Simulation summary

With LDA, we obtain for ZrMo2Se8 in P-3m1 a V/N of 26.2 A^3/atom. Calculations on ScCuIn2 in Cmcm with r²SCAN yield a single-crystal elastic constant C44 of 41.9 GPa, a single-crystal elastic constant C55 of 71.3 GPa and a single-crystal elastic constant C66 of 29.8 GPa. With r²SCAN, we obtain for the (100) surface of SrMg9Al2 in I41/amd (ending in half a plane of SrMgAl over 2 Mg) a work function of 3.48 eV. Calculations on Fe2NiPd in P4/mmm with SevenNet-0 (machine-learned potential) (remark: without LO-TO splitting) yield a maximum zone-center phonon frequency (no LO-TO splitting) of 231 cm^-1. Calculations on tetragonal calcium titanium trioxide (uniaxial [100] strain of +2.4%) with rigid-ion Morse (force field) yield a V/N of 11.4 A^3/atom. In experiments on unstrained CaTiO3 (I4/mcm), the volume is 11.76 Å³/atom (298 K, diffraction). With r²SCAN, we obtain for LaNiAl9 in P63/mmc a free-carrier plasma frequency of 3.85 eV, a r.m.s. Fermi speed of 4.85 ×10⁵ m/s, a resistivity–mean free path product (ρλ) of 17.6 ×10⁻¹⁶ Ω m², a smallest principal plasma frequency of 3.01 eV, a largest principal plasma frequency of 4.20 eV and a ρ × λ (best axis) of 15.5 ×10⁻¹⁶ Ω m². With r²SCAN, we obtain for La11Cu4Si6 in C2/m a number of 3p electrons per silicon atom in filled states of 3.1 and an occupied Si 3p band centre relative to EF of -1.69 eV. Calculations on CdSb6S8I4 in P-1 with r²SCAN + spin-orbit coupling yield a hole-band spin splitting of 0.00 meV, a VB spin-splitting coefficient α of 0.00 eV Å, a CB spin splitting of 0.00 meV and a conduction band spin splitting parameter αc of 0.00 eV Å. With GGA-PBEsol, we obtain for zinc aluminum selenide (ZnAl2Se4) in I-4 a ΔE (vs. P-42m phase) of -6.60 meV per atom. With r²SCAN+rVV10, we obtain for C9H10ClFO2S in P-1 an electron effective mass along [100] of 1.3 m₀ and an effective electron mass along a direction 12° from [010] of 34 m₀. With r²SCAN, we obtain for the (1 1 0) facet of HfGe in Fm-3m (terminated by a half layer of HfGe over HfGe) a vertical relaxation of surface hafnium (negative towards the centre of the slab) of -0.35 Å and a vertical relaxation of surface germanium (negative towards the centre of the slab) of 0.08 Å. Calculations on Ag2Cr2USe6 in C2/m with r²SCAN yield a DOS at the Fermi level (SOC included) of 0.24 per eV per atom. With a learned potential, we obtain for a-Ge26As29Se16.6S28.4 (at.%) a specific mass of 3.821 g/cc, a number density of atoms of 36.616 atoms/nm³ and a mean coordination number of 2.807. With r²SCAN, we obtain for La2Rh2H5 in Imma a number of 1s electrons per hydrogen atom in filled states of 1.1 and an occupied H 1s band centre relative to EF of -6.36 eV. With BEEF-vdW, we obtain for Co2HfSi2 in I4/mmm a density of electronic states g(E) within roughly 0.4 eV on either side of the Fermi level of 0.571 states/eV per atom. Calculations on As_Te-As_Te in zinc-blende cadmium(II) telluride in F-43m with HSE (remark: the host may rearrange around As_Te–As_Te(0); a lower state of As_Te–As_Te(-1) may be missing) yield a metastable acceptor ionization energy (0/-1) of 0.48 eV and a metastable (0/-1) CTL below the CBM of 1.03 eV. Calculations on C4H12Cu3Mo2N2O10 in P-1 with r²SCAN+U+rVV10 yield an energy above the ground-state hull of 199 meV per atom and a volumetric mass density of 3.58 g/cc. Calculations on the monoclinic TaSb2 (20-1)/hexagonal BN (0001) interface with r²SCAN+rVV10 yield a minimum interfacial distance of 3.64 Å and an interface dipole of 0.39 eV. Calculations on MgNiRuGa in Pmmm with r²SCAN yield a single-crystal elastic constant C11 of 238 GPa, a single-crystal elastic constant C12 of 135 GPa, a single-crystal elastic constant C13 of 105 GPa, a single-crystal elastic constant C22 of 294 GPa, a single-crystal elastic constant C23 of 83.4 GPa and a single-crystal elastic constant C33 of 254 GPa. Calculations on CoAuTe2 in R-3m with HSE yield a calculated E_gap of 0.00 eV. With r²SCAN+rVV10, we obtain for Ba2CaGa2P4 in C2/m (T/K = 600) an a-axis phonon thermal conductivity κph of 1.1 W m-1 K-1, a b-direction phonon thermal conductivity kph of 2.2 W m-1 K-1 and a lattice thermal conductivity along [001] of 1.1 W m-1 K-1. Calculations on MgCdSn2P2As2 in P1 with HSE yield a cell length a of 6.019 Å, a length of lattice vector b of 6.019 Å, a length of lattice vector c of 7.226 Å, a volumetric mass density of 4.579 g/cc, an average nearest-neighbor distance of 2.554 Å and a shortest bond length from Cd to its first coordination sphere of 2.578 Å. With r²SCAN, we obtain for Pt7SnGe2 in I4/mmm a calculated band-gap energy (incl. SOC) of 0.00 eV. Calculations on Co21Sn2B6 in Fm-3m with r²SCAN yield a formation enthalpy of -0.08 eV/atom.